First-principles data

According to an estimate of Ce³⁺'s light (PBEsol ΔSCF and a learned potential's force constants, scaled to measurement), K2NiF4-type dicalcium silicate has an estimated energy of Ce³⁺'s 5d-4f emission of 3.00 eV. At the an estimate of Ce³⁺'s light (r2SCAN+U ΔSCF and a learned potential's force constants, scaled to measurement) level, tetragonal CaGeN2 (space group #122) shows an estimated energy of Ce³⁺'s 5d-4f emission of 2.67 eV. At the an estimate of Ce³⁺'s light (PBEsol ΔSCF and a learned potential's force constants, scaled to measurement) level, monoclinic Rb2GdScO4 (space group #10) shows an estimated energy of Ce³⁺'s 5d-4f emission of 1.85 eV.